Simulation summary

[r2SCAN+U] rhombohedral Rb3K3PuI8 (space group R-3m, rhombohedral): net magnetization = 0.093 T
[r2SCAN+rVV10] face-centered cubic Al(100) deposited on orthorhombic Bi2MoO6(110): shortest interfacial contact distance = 1.78 Å, dipole-induced potential shift at the interface = 0.24 eV
[r2SCAN+U+rVV10] monoclinic Mn(HSO4)2·H2O (space group P21/c, monoclinic): mh* (DOS) = 12 m_0, Nv at 300 K = 1e+21 cm^-3, ΔE to next VB (same spin) = 0.00 eV
[r2SCAN meta-GGA] orthorhombic nickel monosilicide (space group Pmmn, orthorhombic), (100) facet, 4.4 Å film (remark: doubtful): work function φ = 4.74 eV; vs expt.: NiSi (Pnma): work function = 4.82 eV
[r2SCAN meta-GGA] tetragonal Au3P2 (space group P-4m2, tetragonal): formation energy from the elements = 0.28 eV/atom
[GW (G0W0 from r2SCAN)] rhombohedral CrMoF6 (space group R-3, rhombohedral): computed bandgap energy = 4.47 eV
[HSE06+BSE] orthorhombic KYLuF7 (space group Amm2, orthorhombic) (remark: doubtful): binding energy Eb of the lowest-energy direct exciton = 3.859 eV, lowest dipole-allowed exciton energy = 5.324 eV, real part of the complex refractive index at 589 nm with excitonic effects = 1.528
[r2SCAN+U shifted to the HSE06 gap] orthorhombic Rb2LiCoO4 (space group Fddd, orthorhombic): computed offset of the absorption onset above the band gap = 0.01 eV, direct absorption edge (α = 10 μm⁻¹) = 2.69 eV, direct-transition absorption coefficient α(589 nm) = 0.00 per μm, photovoltaic efficiency limit of a 0.5 μm film from direct optical transitions = 13.8 %
[r2SCAN meta-GGA] D019 Fe3Sn: highest magnetic moment on any atom = 2.78 μB, net magnetization = 1.64 T, absolute DOS spin polarization at EF = 31 %, FM stabilisation energy against the most favourable competing order = 49 meV per magnetic atom; vs expt.: ordered moment = 2.27 μB (single crystal, for Fe, 2 K, SQUID saturation magnetisation per Fe), saturation magnetisation = 1.48 T (300 K)
[r2SCAN meta-GGA] Pd3HgH (space group Pm-3m): Drude plasma energy ħΩ_p = 5.27 eV, rms Fermi velocity ⟨v_F²⟩^(1/2) = 4.77 ×10⁵ m/s, ρ0λ product = 10.4 ×10⁻¹⁶ Ω m²
[r2SCAN with HSE06 band edges] SrLaMgTaO6 (space group Pc), Sr vacancy: free-to-bound emission linewidth at 300 K (electron capture in charge state -1) = 0.69 eV
[r2SCAN meta-GGA] orthorhombic Ni5Si3 (space group Cmmm, orthorhombic): worst-axis ρ0λ = 14.4 ×10⁻¹⁶ Ω m²